First-principles data

tetragonal Pb2ScNbO6 (space group P4/mmm, No. 123) was studied in MACE-MPA-0 (machine-learned potential) (remark: without LO-TO splitting), where its highest optical phonon frequency at Γ equals 715 cm⁻¹. Within r2SCAN+rVV10, LiSbBr4 (space group P2/m) is found to have an electric field gradient Vzz at Li of 0.069 ×10²¹ V/m², a Li-site field-gradient asymmetry parameter of 0.24, a magnitude of e²qQ/h at the Li site of 0.067 MHz, a highest pure quadrupole resonance frequency of lithium of 0.034 MHz, an electric field gradient Vzz at Sb of -10.6 ×10²¹ V/m² and a Sb-site field-gradient asymmetry parameter of 0.15. The (110) surface of anti-Ruddlesden-Popper Ca4Sb2O (space group I4/mmm) (ending in half a plane of Ca over Ca2Sb2O, from the bulk band edges) was studied in HSE06 hybrid DFT, where its surface IP equals 2.74 eV. Mn5Rh6Ge (space group Immm) was studied in r2SCAN meta-GGA, where its formation energy per atom equals -0.51 eV/atom. Within r2SCAN meta-GGA, NaErO2 (space group R-3m) (at 300 K) is found to have an a-axis lattice thermal conductivity of a single 100 nm grain of 8.9 W/(m·K), a lattice contribution to the thermal conductivity along b within one grain of size 100 nm of 8.9 W/(m·K) and a grain-interior phonon thermal conductivity parallel to c at 100 nm grain size of 2.6 W/(m·K). Experimentally, As2O3 (monoclinic, P21/c) has a band gap of 4.0 eV. Experimentally, As2O3 (phase not stated) has a band gap of 4.0 eV (approximate value). Within HSE06 hybrid DFT, As2O3 (space group P21) is found to have a computed Eg^dir of 4.42 eV and a computed Eg^SOC of 4.28 eV. Within HSE06 hybrid DFT, triclinic NaYbP2S6 (space group P-1, No. 2) is found to have a computed Eg of 0.82 eV. Experiment gives unstrained La2O3 (P-3m1) a band gap of 6.0 eV. Within PBEsol+D3, A-La2O3 (+3.6% shear strain between [0001] and [11-20]) is found to have a computed Eg of 3.76 eV. Within HSE06 hybrid DFT, tetragonal MgIn2SnAs4 (space group I-4, No. 82) is found to have a computed Eg^dir of 0.78 eV and a computed Eg^SOC of 0.66 eV. Ta8VCr3Fe4 (space group P4/mmm) was studied in PET-OMat-S (machine-learned potential), where its formation energy per atom equals -0.13 eV/atom. A zirconium-on-aluminum antisite (Zr(Al)) in Zr18.18Al18.18O63.64 glass (mean over sites) was studied in r2SCAN meta-GGA (remark: the same calculation in HSE06 failed its lab check; a learned potential made the glass), where its (+/0) CTL above the VBM equals 3.59 eV, its (0/−) CTL above the VBM equals 3.52 eV and its (+/−) CTL above the VBM equals 3.56 eV. Measurements on Li3TaO4 (alloy, Fm-3m) find a band gap of 4.65 eV. Within HSE06 hybrid DFT, tetragonal Li3TaO4 (space group I4/mmm, No. 139) is found to have a computed Eg of 3.07 eV. Within r2SCAN meta-GGA, tetragonal ZrRuIrSn (space group I-4m2, No. 119) is found to have a plasma frequency ωp of 4.59 eV, a Fermi-surface rms average of vF of 7.36 ×10⁵ m/s, a figure of merit ρ0λ of 17.3 ×10⁻¹⁶ Ω m², an ωp,min of 1.64 eV, a plasma frequency along the direction where it is highest of 7.61 eV and a ρλ product along the best axis of 6.33 ×10⁻¹⁶ Ω m². fluorite-type PtAl2 (space group Fm-3m, No. 225) (+1.12% shear strain between [001] and [110]) was studied in MEAM (force field), where its strain energy equals 0.667 meV per atom and its σ_shear equals 1.083 GPa. Within r2SCAN meta-GGA, monoclinic BiAsO3 (space group P21/c, No. 14) is found to have a magnitude of e²qQ/h at the As site of 186 MHz and a highest pure quadrupole resonance frequency of arsenic of 93.7 MHz. olivine-type Ca2SiS4 was studied in an estimate of Ce³⁺'s light (r2SCAN+U ΔSCF and a learned potential's force constants, scaled to measurement), where its predicted energy of the 5d–4f luminescence of Ce³⁺ equals 2.33 eV.